DFT results

B3MoZr (#63); r²SCAN; colour CIELAB (L*) 79; colour CIELAB (a*) 2; colour CIELAB (b*) 5; colour CIELAB (C*) 6
Sr2Nb2O7 (Cmc21); r²SCAN; lattice constant a 3.961 Å; lattice constant b 26.878 Å; lattice constant c 5.736 Å; vs observed: a = 3.933, b = 26.726, c = 5.683 Å (on the paper's own axes)
Sn5TeSe4 (C2/m); r²SCAN+rVV10; volume 27.7 Å³/atom
NiScSi2Zr (#12); r²SCAN (remark: metallic, and in good metals electrons carry most of the heat); bulk over shear modulus 1.67; longitudinal sound speed 7.06 km/s; transverse sound speed 4.07 km/s; mean sound speed 4.52 km/s; Debye temperature 535 K; minimum lattice thermal conductivity 1.3 W/(m K)
MnNi4Pt4 (#139); r²SCAN; mean interband ε2 from 800 to 2500 nm 45
γ-CuI, r2SCAN+rVV10 optimized structure; mBJ; computed least direct gap 2.31 eV; vs observed: band gap = 3.0 eV
Hf9W4As (P63/mmc); r²SCAN; states at the Fermi level 0.55 per eV per atom
ZrNiPdZn (F-43m); r²SCAN; shear modulus 29.1 GPa; Young's modulus 82.3 GPa; Poisson ratio 0.41; density 8.81 g/cm³; hydrostatic bulk modulus 157 GPa; universal anisotropy index 0.91
CaSr2Te3 (#164); r²SCAN+rVV10; field gradient Vzz (Sr) -0.30 ×10²¹ V/m²; field gradient's asymmetry (Sr) 0.00; quadrupole coupling size (Sr) 2.21 MHz; highest NQR line (Sr) 0.368 MHz; field gradient Vzz (Ca) 0.23 ×10²¹ V/m²; field gradient's asymmetry (Ca) 0.00
majindeite (Mg2Mo3O8), nitrogen on the oxygen site (N_{O}), site 2a: 0 0 0.05; r²SCAN with HSE06 band edges; unpaired electrons (charge +1) 0.00; unpaired electrons (charge 0) 1; unpaired electrons (charge -1) 0.00
GaAl3N4 (Cm), electrons; r²SCAN+SOC; Seebeck coefficient at 900 K (doping 1e+18 per cm³) -476 μV/K; Seebeck coefficient at 900 K (doping 1e+19 per cm³) -282 μV/K; Seebeck coefficient at 900 K (doping 1e+20 per cm³) -114 μV/K
CsKEu2I6 (Amm2); r²SCAN+rVV10; mean electron effective mass 0.61 m_e
Zr3WN6 (Cmc21); r²SCAN; mean electron effective mass 0.95 m_e
TiGeSe (P4/nmm); r²SCAN; permittivity at 633 nm (ε1) 16; permittivity at 633 nm (ε2) 22
F6InLa(1 0 0) (#225), F-terminated, with LaInF4 beneath; r²SCAN; filled surface states above valence top 1.68 eV; tensile surface stress averaged over directions 0.2 N/m
B6Ba7O18Sn (#148), at T = 600 K; r²SCAN; cubic forces at classical thermal displacements percent of harmonic 20; four phonon percent of heat carrying phonons scattering 20; tunnelling percent of conductivity 51